DFT results

Mo2RhCo intermetallic (P4/mmm) by DFT-HSE06 -> formation energy 0.12 eV/atom
uranium nickel arsenide (UNiAs2) (P4/nmm) by DFT-r2SCAN -> shear modulus 42 GPa
MgSn(CO3)2 (R-3) by DFT-r2SCAN -> hole mass (in the ab plane) 2.8 m_e, hole mass (along c) 3.9 m_e
cinnabar (mercuric sulfide) (P3_121), V_S by the study of a defect in HSE06 (in r2SCAN+rVV10's lattice) -> defect's donor level by HSE06, below the conduction-band bottom 1.46 eV, distance of the anion vacancy's deepest level from a band edge, by HSE06 0.84 eV
bismuth nickel titanium oxide (BiNi2TiO6) (R-3) by r2SCAN+U+rVV10 -> largest atomic moment 1.70 μB, magnetisation 0.00 T, lead of parallel spins over the best other order -13 meV per magnetic atom
Pt5GaBi (P4/mmm) by DFT-r2SCAN -> field gradient Vzz (Ga) -1.52 ×10²¹ V/m², field gradient's asymmetry (Ga) 0.00, quadrupole coupling size (Ga) 6.27 MHz, highest NQR line (Ga) 3.14 MHz, field gradient Vzz (Bi) -9.83 ×10²¹ V/m², field gradient's asymmetry (Bi) 0.00
pyrite-type MgSe2, hole transport by HSE06+SOC -> highest power factor over relaxation time (300 K) 23 ×10¹⁰ W/(m K² s), highest power factor over relaxation time (600 K) 47 ×10¹⁰ W/(m K² s), highest power factor over relaxation time (900 K) 65 ×10¹⁰ W/(m K² s)
CaYIr2Ga (Imm2) by DFT-r2SCAN -> nearest neighbours (Ir–Ga) 2.55 Å, nearest neighbours (Y–Ir) 2.96 Å, nearest neighbours (Ca–Ir) 2.97 Å
β-dichromium nitride (P-31m), at p = 4 GPa by PBEsol+DMFT -> largest lasting moment of a d shell in the paramagnet 0.471 μB, largest instantaneous moment of a d shell 2.059 μB, mass enhancement of the quasiparticles 1.544
CrNb2Te6 (C2/m) by r2SCAN+rVV10 -> electrons per atom (filled shells, Cr 3d) 4.9, band centre from the Fermi level (filled shells, Cr 3d) -1.94 eV, electrons per atom (filled shells, Nb 4d) 4.2, band centre from the Fermi level (filled shells, Nb 4d) -2.51 eV, electrons per atom (filled shells, Te 5s) 1.8, band centre from the Fermi level (filled shells, Te 5s) -11.17 eV
scandium indium telluride (ScInTe3) (C2/m) by r2SCANh -> volume 33.6 Å³/atom
Nd2MgSnO6 (P21/c) by DFT-HSE06 -> electronic permittivity 3.93, refractive index 1.98, birefringence 0.043, reflectance below the gap 0.109, electronic polarisability 14.9 Å³ per formula unit
YPtCuGa2 (P4/nmm), Pd substituting for Pt, 1 in 6 by DFT-PBEsol (remark: doubtful: it relaxed to a cell whose proportions differ from the given one's by over 8%) -> substitution energy 0.39 eV
Ir3Si (I4/mcm), -3% biaxial strain in the (110) plane by vdW-DF-C09 (remark: doubtful: the average over energy may be far from the value at the Fermi level itself, and can even change the other way) -> density of states within about 0.2 eV of the Fermi level 0.631 states/eV per atom
CoAlTe3 (R3m) by r2SCAN+rVV10 -> volume 26.4 Å³/atom
zinc(II) selenide (R-3m) by HSE06+D3 -> volume 25.2 Å³/atom; vs lab value: ZnSe (F-43m): volume = 22.55 Å³/atom (diffraction)